6H-SiC, pH: 7 | a Pourbaix diagram (r²SCAN, with tabulated energies of ions and oxides) | Pourbaix decomposition energy at pH 7 and 1.23 V 6.40 eV per atom | atomic fraction lost to dissolution or gas evolution at pH 7 and 1.23 V (excluding O and H) 100 % | volume ratio of oxygen-containing solid products to the parent phase at pH 7 and 1.23 V 0.0
OsFePb2O6 in R3, pH: 7 | a Pourbaix diagram (r²SCAN, with tabulated energies of ions and oxides) | Pourbaix decomposition energy at pH 7 and 1.23 V 0.13 eV per atom | atomic fraction lost to dissolution or gas evolution at pH 7 and 1.23 V (excluding O and H) 25 % | volume ratio of oxygen-containing solid products to the parent phase at pH 7 and 1.23 V 0.9
Cu4Mg4LiGe4 in P-43m, pH: 7 | a Pourbaix diagram (r²SCAN+rVV10, with tabulated energies of ions and oxides) | Pourbaix decomposition energy at pH 7 and 1.23 V 4.29 eV per atom | atomic fraction lost to dissolution or gas evolution at pH 7 and 1.23 V (excluding O and H) 69 % | volume ratio of oxygen-containing solid products to the parent phase at pH 7 and 1.23 V 0.4
HfSi2O6 in C2/c, pH: 7 | a Pourbaix diagram (r²SCAN, with tabulated energies of ions and oxides) | Pourbaix decomposition energy at pH 7 and 1.23 V 0.06 eV per atom | atomic fraction lost to dissolution or gas evolution at pH 7 and 1.23 V (excluding O and H) 33 % | volume ratio of oxygen-containing solid products to the parent phase at pH 7 and 1.23 V 0.6